Simulation summary

Formula & Symmetry & Functional & Ni spin moment [μ_B] & experiment \\
\hline
infinite-layer NiLaO$_{2}$ & - & r2SCANh & 1.18 & - \\
LiNiPO4 & Pnma & rev-vdW-DF2 & 1.54 & ordered moment = 2.2 μB (for Ni, give or take 0.2, at 5 K, by neutron diffraction, on a single crystal) \\